Formula  Space group  Functional  Remark  Emission energy E$_{em}$ of Mn²⁺ [eV]
CaO$_{2}$  C2/c  a hybrid's calculation of manganese's light (HSE06 ΔSCF on r2SCAN+U's structure, scaled to measurement)  relaxed in a mixed state, so perhaps too high  1.44
Ca$_{2}$CdTeO$_{6}$  P2$_{1}$/c  a hybrid's calculation of manganese's light (HSE06 ΔSCF on r2SCAN+U's structure, scaled to measurement)  -  2.072
SrSc2O4  Cmcm  a hybrid's calculation of manganese's light (HSE06 ΔSCF on r2SCAN+U's structure, scaled to measurement)  -  1.64